First-principles data

Crystal & Symmetry & System & measured & Method & Remark & Result \\
\hline
paradamite (Zn$_2$AsO$_5$H) & - & neutral zinc monovacancy, Wyckoff position 2i (0.39, 0.75, 1.0), Zn-rich limit & - & r2SCAN & - & change in total magnetic moment 0.0 μB \\
Au$_3$Cu$_{12}$Pd & P4/mmm, No. 123 & - & - & r2SCAN & - & Fermi-level density of states g(E$_F$) in the presence of SOC 0.23 per eV per atom \\
ZnSc$_8$ & I4/mmm, No. 139 & - & - & r2SCAN & - & first-neighbor distance r(Sc–Sc) 3.11 Å; minimum Sc–Zn interatomic distance 3.16 Å \\
4H-SiC/a-Be$_{0.8}$Ti$_{0.2}$O$_{1.2}$ interface & - & - & - & r²SCAN with hybrid band edges & a learned potential made the glass & valence band discontinuity (hole barrier) 2.418 eV \\
NiCo$_5$Hf$_6$ & Immm, No. 71 & - & - & r2SCAN & - & magnetic moment at the Ni site -0.46 μB \\
SrTiO$_3$(100) with a CuS$_2$(100) overlayer & - & - & - & r²SCAN+rVV10 & this method failed a lab check: work of separation & interface separation energy 0.694 J/m² \\
β-potassium tetrahydroborate & - & - & - & SCAN & - & calculated electronic band gap 6.49 eV \\
IrAsBr2 & P3m1 & 193Ir Mössbauer spectrum & - & r²SCAN+rVV10 & - & Ir isomer shift δ (vs. Ir metal) -0.44 mm/s \\
SnAl$_2$O$_5$ & Cmcm, No. 63 & - & - & r2SCAN & - & ion-clamped dielectric constant 3.25; phonon contribution to the static permittivity 12.4; refractive index 1.80; n$_{max}$ − n$_{min}$ 0.097; R (below E$_g$) 0.082; clamped-ion polarisability 8.95 Å³ per formula unit \\
GaAg$_3$Ba$_2$Ge$_4$ & P$\bar{4}$m2, No. 115 & - & - & r2SCAN & - & electronic density of states at the Fermi level N(E$_F$) 0.42 per eV per atom \\
Al$_7$InN$_5$P$_3$ & Pm, No. 6 & - & - & r2SCAN & - & P–neighbour distance averaged over the 4 closest atoms 2.278 Å \\
LaV0.25Fe0.75O3 & Pnma & random alloy & - & HSE06 & - & calculated electronic band gap 2.19 eV \\
Al3GaS2Te4 & P1 & - & - & optB88-vdW & - & hole conductivity effective mass (directional harmonic mean) 0.531 m_e \\
monoclinic H1 Ni1 O4 Ru1 & Pm, No. 6 & - & - & r²SCAN+U & - & bulk elastic modulus 149 GPa \\
ZnLi$_2$Ge & F$\bar{4}$3m, No. 216 & - & a = 6.114 Å (diffraction) & AM05 & - & lattice parameter a 6.079 Å \\
Sr$_3$SiO & Imma, No. 74 & holes & - & r²SCAN + spin-orbit coupling & The undoped crystal's own electrons and holes change the coefficient by 10 μV/K or more up to 10¹⁸ per cm³ at 600 K and up to 10¹⁹ at 900 K, and the second set's often at heavier doping and lower temperature too. Those values hang on the gap, and on giving electrons and holes the same relaxation time. r2SCAN usually makes a gap too narrow. HSE06 gives these bands a gap of 0.58 eV & peak thermoelectric power factor per relaxation time at 300 K 7.2 ×10¹⁰ W/(m K² s); peak thermoelectric power factor per relaxation time at 600 K 20 ×10¹⁰ W/(m K² s); peak thermoelectric power factor per relaxation time at 900 K 35 ×10¹⁰ W/(m K² s) \\
CuLaSe$_2$ & P2$_1$/c, No. 14 & - & - & r²SCAN shifted to the HSE06 gap & - & refractive index n (λ → ∞) 2.93; ion-clamped dielectric constant 8.58; real refractive index (589 nm) 3.38; long-wavelength refractive-index anisotropy 0.131; birefringence value (Δn) at λ = 589 nm 0.328; photon energy at which the direct absorption coefficient reaches 1 μm⁻¹ 1.79 eV \\
TbTe(100) deposited on InGaP$_2$(100) [zincblende (110)] & - & - & - & r²SCAN+rVV10 with HSE06 band edges & this method failed a lab check: a barrier's change between two metals on one substrate; 4f levels left out & E$_c$ − E$_F$ at the interface 0.53 eV; E$_F$ − E$_v$ at the interface 1.25 eV \\
(111) L21 AlFeCo$_2$ surface & - & half a plane of Fe termination above Co & - & r2SCAN & - & mean tensile surface stress (τ$_{11}$ + τ$_{22}$)/2 0.0 N/m \\
LiSi2BO6 & Ibam & - & - & r²SCAN shifted to the HSE06 gap & - & refractive index n (λ → ∞) 1.52; ion-clamped dielectric constant 2.32; real refractive index (589 nm) 1.53; long-wavelength refractive-index anisotropy 0.003; birefringence value (Δn) at λ = 589 nm 0.003; Abbe number 91 \\
Ru$_2$MoNb$_3$ & P4/mmm, No. 123 & uniaxially strained by +1.5% along [001] & - & HSE06 & - & calculated electronic band gap 0.00 eV \\
delta-gallium(II) selenide & P6$_3$mc, No. 186 & antimony at the selenium position, Wyckoff site 2b, x = 1/3, y = 2/3, z = 0.61 & - & r²SCAN+rVV10 with HSE06 band edges & - & charge-state transition level (-/0) referenced to the VBM 0.13 eV; charge-state transition level (-/0) under the CBM 1.73 eV \\
Ti$_{10}$CSb$_6$ & P$\bar{3}$1m, No. 162 & - & - & r2SCAN & - & real part of the dielectric constant at a wavelength of 633 nm 2.8; imaginary part of the dielectric function at 633 nm 18 \\
ordered Hf$_{0.5}$Ti$_{2.5}$N$_2$ & C2/m, No. 12 & - & - & r2SCAN & - & ε″ (interband, 3 eV) 12; ε″ (interband, 5 eV) 8.4 \\